First-principles data

PBEsol predicts that As4 Ga3 Sb1 [P3m1, trigonal] has an atomic volume of 25 Å^3/atom. r2SCAN predicts that C1 La3 O2 [Fddd, orthorhombic] has an atomic volume of 18 Å^3/atom. r2SCAN predicts that NaScAg2Cl6 [R3] (-0.75% biaxial strain in the (0001) plane) has an atomic volume of 24 Å^3/atom. CHGNet 0.3.0 (machine-learned potential) predicts that F14 In2 Sb1 Sc3 [Imm2, orthorhombic] (at 10 GPa) has an atomic volume of 14 Å^3/atom. r2SCAN gives Ca2 Cu1 Ge3 [Pmm2, orthorhombic] an atomic volume of 22 Å^3/atom. PBEsol predicts that O2 Y1 [I4₁/amd, tetragonal] has an atomic volume of 17 Å^3/atom. In experiments on O2 Y1 (P21/c), the volume is 17.16 Å³/atom (diffraction). r2SCAN gives YIr2Pt5Al4 [I4/mmm] an atomic volume of 15 Å^3/atom. r2SCAN gives Br1 Cs1 [P6₃/mmc, hexagonal] (started as P63/mmc) an atomic volume of 48 Å^3/atom. HSE06 gives BaSrMgZnN [Pmmm] (1 + 1 superlattice) an atomic volume of 26 Å^3/atom. r2SCAN predicts that VFe3Si2 [C2/m] has an atomic volume of 11 Å^3/atom. PBEsol predicts that Al3 Cu1 Rh4 [Pmmm, orthorhombic] (at 3 GPa) has an atomic volume of 13 Å^3/atom. vdW-DF2 gives Ca2In2S5 [P-3m1] (+0.8% biaxial strain in the (0001) plane) an atomic volume of 27 Å^3/atom. PBEsol gives Cd1 Se2 Te1 Zn2 [Cm, monoclinic] an atomic volume of 26 Å^3/atom. r2SCAN+rVV10 predicts that Hg1 Na1 Sr1 [P4/nmm, tetragonal] has an atomic volume of 34 Å^3/atom. r2SCAN+rVV10 gives Ge1 Ni2 [Pmmn, orthorhombic] an atomic volume of 12 Å^3/atom. r2SCAN predicts that La5 Ni1 Zn4 [P4/mmm, tetragonal] has an atomic volume of 26 Å^3/atom. r2SCAN gives Ag2 Se2 Sn1 [R3̄m, rhombohedral] an atomic volume of 23 Å^3/atom. PBEsol predicts that Cs1 Ir1 Te2 [R3̄m, rhombohedral] (+0.75% uniaxial strain along [0001]) has an atomic volume of 30 Å^3/atom. r2SCAN gives B1 C3 Cr6 [Amm2, orthorhombic] an atomic volume of 9 Å^3/atom. r2SCAN predicts that ScMnCu4Al2 [P4/mmm] has an atomic volume of 14 Å^3/atom. r2SCAN+rVV10 gives Pd1 S6 V2 [C2/m, monoclinic] an atomic volume of 18 Å^3/atom. HSE06 predicts that Sc4RhCu3 [P4/mmm] has an atomic volume of 17 Å^3/atom. Stillinger-Weber (force field) predicts that S1 Zn1 [P4₂/mnm, tetragonal] has an atomic volume of 22 Å^3/atom. Measurements on S1 Zn1 (8-layer polytype, P63mc) find a volume of 19.71 Å³/atom (diffraction). r2SCAN gives Br2 Ga1 Pd5 [I4/mmm, tetragonal] an atomic volume of 19 Å^3/atom. LDA gives L12 TiCo₃ (-2.4% biaxial strain in the (111) plane) an atomic volume of 10 Å^3/atom. In the lab, unstrained TiCo3 (Pm-3m) shows a volume of 11.38 Å³/atom (diffraction). r2SCAN gives Ge1 Ni2 S3 [Cc, monoclinic] an atomic volume of 17 Å^3/atom. HSE06 predicts that As1 Mg2 O6 Y1 [R3, rhombohedral] (R3 order with 46% unlike pairs) has an atomic volume of 10 Å^3/atom. r2SCAN predicts that N2 S1 Y3 [P6₃/mmc, hexagonal] has an atomic volume of 17 Å^3/atom. r2SCAN predicts that Ni5 P2 Zr1 [Immm, orthorhombic] has an atomic volume of 12 Å^3/atom. SevenNet-l3i5 (machine-learned potential) gives In4 N1 Sb3 [Pmm2, orthorhombic] an atomic volume of 31 Å^3/atom. PBEsol predicts that Eu2CuH6 [P-3m1] has an atomic volume of 10 Å^3/atom. r2SCAN+U gives Ca2 Ga1 Mo1 O6 [P2₁/c, monoclinic] an atomic volume of 11 Å^3/atom.